Calculated properties

Crystal; Symmetry; System; measured; Theory; Remark; Result
erbium osmium silicide (ErOs₂Si₂); I4/mmm; -; -; r²SCAN; -; "spectral width of the hyperbolic regime 0.00 eV; interband ε_2 averaged over 800–2500 nm 26"
K3GaCl6; Cmc21; -; -; r2SCAN+rVV10; -; "hull distance 77 meV atom⁻¹; atomisation energy per atom 3.28 eV/atom; volumetric mass density 2.12 g/cm³"
indium titanium fluoride (In₂TiF₆); C2/m; (010) surface plane, 7.5 Å thick film; -; HSE06; -; calculated electronic band gap 2.8 eV
Cl₂Te₂Zn₃; I2₁3; -; -; PBE0-1/3+SOC; -; "calculated smallest valence-to-conduction band gap at the same k-point 3.671 eV; Hill shear modulus 7.27 GPa; E_VRH 20.06 GPa; C11 30.49 GPa; C12 26.80 GPa; C44 16.41 GPa"
Ti-Ru-Ta compound Ti₃Ru₄Ta; Pmmm; -; -; WC; -; calculated electronic band gap 0.0 eV
Y-Sc-Zn compound Y₅ScZn₆; Cmmm; -; -; r²SCAN; -; "imaginary part of the interband dielectric function at 0.5 eV 16; imaginary part of the interband dielectric function at 0.75 eV 8.4; imaginary part of the interband dielectric function at 1 eV 11; imaginary part of the interband dielectric function at 1.25 eV 18; imaginary part of the interband dielectric function at 1.5 eV 20; imaginary part of the interband dielectric function at 2 eV 17"
TiB₂ (101̄1) (P6/mmm)/Bi₂Te₂S (0001) (R3̄m) interface; -; -; -; r2SCAN+rVV10; this method failed a lab check: work of separation; work of separation 0.60 J/m²
CrB-type BTa; -; electrons as charge carriers; -; r2SCAN + spin-orbit coupling; The undoped crystal's own electrons and holes change the coefficient by 10 μV/K or more up to 10²¹ per cm³ at 300 K, up to 10²¹ at 600 K and up to 10²¹ at 900 K, and the second set's often at heavier doping and lower temperature too. Those values hang on the overlap, and on giving electrons and holes the same relaxation time. r2SCAN can close a real gap. HSE06 gives these bands no gap; "absolute Seebeck coefficient S(T = 300 K) at doping level N = 1e+18 cm⁻³ -13 μV/K; absolute Seebeck coefficient S(T = 300 K) at doping level N = 1e+19 cm⁻³ -13 μV/K; absolute Seebeck coefficient S(T = 300 K) at doping level N = 1e+20 cm⁻³ -13 μV/K; absolute Seebeck coefficient S(T = 300 K) at doping level N = 1e+21 cm⁻³ -12 μV/K"
α-MnS; -; at a temperature of 300 K; -; r²SCAN; These force constants put the top of the spectrum at 303 cm⁻¹, where frozen waves give 320, so the fit is doubtful; "phonon thermal conductivity (κ_ph) 5.9 W/m·K; isotopically pure κ_ph 5.9 W/m·K; lattice thermal conductivity of a polycrystal with 100 nm grains 3.3 W/m·K; lattice thermal diffusivity (D_lat) 2.6 mm²/s; isochoric heat capacity per unit volume 2.25 MJ/(m³ K); anharmonic linewidth/frequency (heat-capacity-weighted, %) 6.6"
Au (111) on top of PbF₂ (111); -; -; -; r2SCAN+rVV10; this method failed a lab check: a work of adhesion's change between two substrates; "work of separation 0.52 J/m²; work of adhesion (capped at twice the metal surface energy) 0.52 J/m²; Young contact angle θ_Y 125 degrees"
Ba₂GeS₁₀Sb₄; P4₂/mbc; -; -; r2SCAN+rVV10; -; "nearest-neighbour bond length d(Ge–S) 2.21 angstrom; nearest-neighbour bond length d(Sb–S) 2.45 angstrom; nearest-neighbour bond length d(Ba–S) 3.26 angstrom"
copper silicide (Cu₂Si); Immm; -; -; r²SCAN; -; "volumetric mass density 7.193 g/cm³; average nearest-neighbour interatomic distance 2.463 angstrom; a-axis lattice constant 2.738 angstrom; b-axis lattice constant 3.537 angstrom; cell length c 7.399 angstrom; min. NN distance for Cu 2.463 angstrom"
AgCaFTe; P4/nmm; -; -; r²SCAN; -; "dE_g/dP 65.2 meV/GPa; calculated derivative of the band gap with respect to ln V -3.78 eV; calculated volume deformation potential of the minimum direct band gap -3.73 eV; B 58.0 GPa"
Ta-Nb-Au compound TaNb₂Au₃; P4/mmm; in the unit cell of TaNb₂Rh₃; -; r²SCAN; -; "phonon-limited in-plane resistivity ρ_ab at room temperature 8.845 uOhm cm; c-axis ρ_e-ph at room temperature 14.30 uOhm cm; λ 0.389; electron mean free path at room temperature 9.064 nm"
calcium titanium oxide (Ca₃Ti₂O₇); Cmcm; (111) surface plane; -; r²SCAN; -; surface formation energy 1.2 J/m²
tetragonal perovskite O₃SnTi; -; -; O3SnTi (R-3): band gap 1.82 eV (powder, diffuse reflectance); MN15-L; -; calculated electronic band gap 1.3 eV
AsTe₂Y₃; P3̄m1; (0001) in-plane biaxial strain of -0.75%; -; LDA; -; mean atomic volume 26 Å³ per atom
strontium iron molybdenum oxide (Sr₅Fe₄MoO₁₅); C2/m; -; -; r2SCAN+U; -; "dE_g/dP -2.2 meV/GPa; calculated derivative of the band gap with respect to ln V 0.35 eV; logarithmic volume derivative of the magnetic moment 0.20; B 161 GPa"
monoclinic ZrO2; P21/c; Y on Zr's site; -; HSE06; shallow levels aren't counted; lower limit of the stable charge-state range -1 e
yttrium scandium phosphide (YSc₂P₃); Immm; -; -; r²SCAN; -; "imaginary part of the interband dielectric function at 0.5 eV 1.6; imaginary part of the interband dielectric function at 0.75 eV 0.44; imaginary part of the interband dielectric function at 1 eV 5.2; imaginary part of the interband dielectric function at 1.25 eV 15; imaginary part of the interband dielectric function at 1.5 eV 15; imaginary part of the interband dielectric function at 2 eV 12"
cesium sodium aluminum fluoride (Cs₂NaAl₃F₁₂); R3̄m; (0001) surface plane, outermost layer half a layer of Na, subsurface Cs, from the bulk band edges; -; HSE06; -; surface electron affinity -1.2 eV
C22H36CoN6O12; P-1; -; -; r2SCAN+rVV10 shifted to the HSE06 gap; -; "refractive index for 589 nm light polarised at an angle of 29° to the a-axis 1.50; index of refraction at 589 nm for light polarized 25° from the c-axis 1.67; index of refraction at 589 nm along a principal axis tilted 37° from b 1.76"
silver magnesium zinc fluoride (AgMgZnF₆); C2/c; -; -; r²SCAN; -; "stiffness coefficient c11 137 GPa; stiffness coefficient c12 70.1 GPa; stiffness coefficient c13 61.2 GPa; stiffness coefficient c22 115 GPa; stiffness coefficient c23 55.3 GPa; stiffness coefficient c33 80.7 GPa"
Cu₃Fe₄CmO₁₂; Im3̄; -; -; r2SCAN+U; -; calculated electronic band gap 1.0 eV
Ta5Ga2As; I4/mcm; start: r²SCAN; -; G0W0 from r2SCAN; -; "G0W0 quasiparticle lifetime of electrons 2 eV above the Fermi level 15.9 fs; inelastic mean free path (IMFP) of 2 eV electrons from G₀W₀ 4.8 nm; G0W0 hole lifetime at 2 eV 15.7 fs; hole IMFP at 2 eV (G0W0) 2.6 nm; inelastic mean free path (IMFP) of 5 eV electrons from G₀W₀ 0.6 nm"
Ag₂CdSe₂Te₂Ti; Fmm2; -; -; r²SCAN; -; "volumetric mass density 5.572 g/cm³; average nearest-neighbour interatomic distance 2.560 angstrom; a-axis lattice constant 8.624 angstrom; b-axis lattice constant 8.852 angstrom; cell length c 12.32 angstrom; mean distance between the titanium site and the 4 closest atoms 2.518 angstrom"
Cu2FeSnS4; I-42m; -; band gap 1.32 eV (tetragonal stannite, powder, UV-Vis-NIR absorption); GW (G0W0 from r2SCAN); -; calculated electronic band gap 0.6 eV
AsCu₃Se₄; P4̄3m; -; -; r²SCAN; -; "unscreened plasma frequency 2.91 eV; r.m.s. Fermi speed 4.69 ×10⁵ m/s; bulk resistivity × electron mean free path 28.0 ×10⁻¹⁶ Ω m²"
RbTmO₂ (0001) (R3̄m)/GaAs (100) (F4̄3m) interface; -; -; -; r2SCAN+rVV10 with HSE06 band edges; 4f levels left out; "valence band offset (film relative to the substrate) 0.396 eV; conduction band offset (film relative to the substrate) 4.21 eV"
D022 NbAl3; I4/mmm; -; -; r2SCAN+rVV10; -; "charge-current spin polarization P_j (majority spin positive) 0.00 %; square root of the Fermi-surface average of v_F² 3.36 10⁵ m/s; lowest Drude plasma frequency in any crystal direction 1.55 eV; electron mean free path–resistivity product λρ_0 77.1 10⁻¹⁶ Ω m²; minimum ρλ over the transport axes 63.6 10⁻¹⁶ Ω m²; resistivity × electron MFP, worst axis 86.2 10⁻¹⁶ Ω m²"
ordered BeSn₀.₅Si₀.₅As₂; I4̄; -; -; r²SCAN; -; "stiffness coefficient c11 128 GPa; stiffness coefficient c12 49.4 GPa; stiffness coefficient c13 48.3 GPa; stiffness coefficient c33 127 GPa; stiffness coefficient c44 64.7 GPa; stiffness coefficient c66 66.3 GPa"
V-Fe-Ir compound V₂FeIr₉; P4/mmm; -; -; r²SCAN; -; magnetization M 0.0 μB per atom